Simulation summary

Pt2Ru (Immm, No. 71)
functional: r2SCAN meta-GGA
rigidity modulus: 111 GPa
modulus of elasticity: 293 GPa
Poisson's ratio σ: 0.32
crystal density: 18.4 g/cm3
modulus of hydrostatic compression: 268 GPa
universal anisotropic index: 0.24

Mn3MoV2B4 (Amm2, No. 38)
functional: r2SCAN meta-GGA
net magnetization: 0.60 μ_B/atom

CuLa3SiSe7 (P63, No. 173), magnesium on the lanthanum site
functional: r2SCAN+rVV10 with HSE06 band edges
remark: further charges may be stable
unpaired electron count at charge 0: 1
unpaired electron count at charge -1: 0.00

ThPdTe2 (P3m1, No. 156)
functional: r2SCAN+rVV10
energy offset between the first and second valence bands: 0.52 eV

CaAgAl2 (R-3m)
functional: r2SCAN meta-GGA
bandwidth of hyperbolic dispersion: 0.00 eV
average interband ε₂ between 800 and 2500 nm: 40

ordered Ba0.1Sr0.4Ca0.5 (P4/mmm, No. 123)
functional: r2SCAN meta-GGA
d_NN(Sr–Ca): 4.00 angstrom
d_NN(Ba–Ca): 4.13 angstrom

RuW2Ta2 (Fmmm, No. 69)
functional: r2SCAN meta-GGA
lattice constant a: 4.504 angstrom
unit-cell parameter b: 4.505 angstrom
c-axis lattice parameter: 15.99 angstrom
crystal density: 17.01 g/cm3
average distance from each atom to its closest neighbor: 2.742 angstrom
mean nearest-neighbour (NN) distance of ruthenium for a coordination number of 8: 2.752 angstrom

Zr3In2OF12 (R-3m, No. 166)
functional: r2SCAN meta-GGA
number of electrons in occupied 2p states per O atom: 4.9
normalized first moment of the occupied O 2p projected density of states about the VBM: -3.58 eV
number of electrons in occupied 2p states per F atom: 5.6
normalized first moment of the occupied F 2p projected density of states about the VBM: -4.85 eV

CoB2O4 (C2/c, No. 15), at T = 300 K
functional: r2SCAN+U
Λ_median of heat-carrying phonons: 34 nm
median group velocity of heat-carrying phonons: 4.5 km s⁻¹
median τ_ph (heat carriers): 6.7 ps

BaS3 (P-421m, No. 113), holes in the valence band
functional: r2SCAN + spin-orbit coupling
300 K Seebeck coefficient when doped to 1e+18 carriers per cubic centimeter: 585 uV/K
300 K Seebeck coefficient when doped to 1e+19 carriers per cubic centimeter: 389 uV/K
300 K Seebeck coefficient when doped to 1e+20 carriers per cubic centimeter: 210 uV/K
300 K Seebeck coefficient when doped to 1e+21 carriers per cubic centimeter: 87 uV/K

EuRbO2 (R-3m, No. 166)
functional: r2SCAN meta-GGA
C11: 168 GPa
C12: 53.4 GPa
C13: 35.5 GPa
C33: 129 GPa
C44: 28.4 GPa
C14: 2.2 GPa

Cr3MoHf2 (R-3m, No. 166)
functional: r2SCAN meta-GGA
remark: metallic, and in good metals electrons carry most of the heat
B/G ratio: 1.80
longitudinal wave velocity: 4.21 km s⁻¹
transverse speed of sound: 2.38 km s⁻¹
mean sound speed: 2.65 km s⁻¹
Debye temperature T_D: 313 K
amorphous limit of the lattice thermal conductivity: 0.79 W/(m K)

GaY4Se2S (P2/m, No. 10)
functional: r2SCAN meta-GGA
imaginary part of the dielectric constant due to interband transitions at 0.5 eV: 12
imaginary part of the dielectric constant due to interband transitions at 0.75 eV: 16
imaginary part of the dielectric constant due to interband transitions at 1 eV: 15
imaginary part of the dielectric constant due to interband transitions at 1.25 eV: 14
imaginary part of the dielectric constant due to interband transitions at 1.5 eV: 11
imaginary part of the dielectric constant due to interband transitions at 2 eV: 8.1

Al2InCa8 (Immm, No. 71)
functional: r2SCAN meta-GGA
modulus of hydrostatic compression: 27.7 GPa

Hf3Mn2Rh (P4/mmm)
functional: r2SCAN meta-GGA
real part of the dielectric function at 633 nm: 5.3
ε″(633 nm): 21

ordered MgSe0.8Te0.2 (R3m, No. 160)
functional: DFT (PBEsol)
hole conductivity effective mass (directional harmonic mean): 0.490 m0

trigonal GeO2(10-10) with a PdGe(011) overlayer
functional: r2SCAN+rVV10
minimum distance across the interface d_min: 1.75 angstrom

LaNiIrO6 (P312), 193Ir Mössbauer spectrum
functional: r2SCAN meta-GGA
Ir isomer shift relative to Ir metal: 0.87 mm/s

In2PtBa2 (C2/m, No. 12)
functional: r2SCAN meta-GGA
incompressibility: 33 GPa

yavapaiite-type BaGeP2O8, at T = 300 K
functional: r2SCAN meta-GGA
median speed of the phonons responsible for heat conduction along the easiest heat-flow direction: 2.7 km s⁻¹
median relaxation time of heat-carrying phonons along the highest-κ direction: 1.7 ps

La6C3F2 (C2/m, No. 12)
functional: r2SCAN meta-GGA
remark: metallic, and in good metals electrons carry most of the heat
B/G ratio: 1.92
longitudinal wave velocity: 4.18 km s⁻¹
transverse speed of sound: 2.32 km s⁻¹
mean sound speed: 2.58 km s⁻¹
Debye temperature T_D: 275 K
amorphous limit of the lattice thermal conductivity: 0.63 W/(m K)

Cu3AgF6 (C2/m, No. 12)
functional: HSE06 hybrid DFT
size of the largest magnetic moment inside any copper atomic sphere: 0.71 Bohr magnetons

Mn3VTiZr (P4mm, No. 99), (110) surface plane
functional: r2SCAN meta-GGA
electron work function: 4.17 eV

Zn2Cu4Si2SeS7 (Pm, No. 6)
functional: PET-OMAD-S (machine-learned potential)
E_form: -0.56 eV per atom

SmScO3 (Pnma), on the r2SCAN structure
functional: DD-RSH-CAM
remark: 4f levels left out
calculated VBM–CBM gap: 7.60 eV
measured: SmScO3 (Pnma): optical gap 5.55 eV (from extrapolating the direct absorption edge, at an unstated temperature, by spectroscopic ellipsometry, on a film)

C5H3Ag2N3O5 (P21/c, No. 14)
functional: r2SCAN+rVV10
E_form: -0.25 eV per atom

InTaHf2 (P4/mmm, No. 123)
functional: r2SCAN meta-GGA
R(450 nm): 47 %
R(550 nm): 45 %
R(633 nm): 46 %
R(650 nm): 47 %

Ir2Hf2Y (Fmmm, No. 69)
functional: DFT (PBEsol)
calculated VBM–CBM gap: 0.00 eV

BaPdAg2Ga4 (R-3m), (10-10) surface, 3.8 Å film
functional: DFT-LDA
remark: doubtful: it includes the strain energy of another functional's geometry
specific surface energy: 1.10 J/m²

Bi2In2Se5 (P-3m1), electrons
functional: r2SCAN + spin-orbit coupling
remark: The undoped crystal's own electrons and holes change the coefficient by 10 μV/K or more up to 10²¹ per cm³ at 300 K, up to 10²¹ at 600 K and up to 10²¹ at 900 K, and the second set's often at heavier doping and lower temperature too. Those values, of which some even have their sign reversed, hang on the overlap, and on giving electrons and holes the same relaxation time. r2SCAN can close a real gap. HSE06 gives these bands no gap
900 K Seebeck coefficient when doped to 1e+19 carriers per cubic centimeter: -4 uV/K
900 K Seebeck coefficient when doped to 1e+21 carriers per cubic centimeter: -38 uV/K

IrHf (Pmma, No. 51)
functional: DFT (PBEsol)
DOS near E_F (about ±0.2 eV): 0.615 states/eV per atom
mean magnitude of the group velocity on the Fermi surface: 5.801 10⁵ m/s

C13H9N3O2 (P21, No. 4)
functional: HSE06 hybrid DFT
calculated VBM–CBM gap: 2.74 eV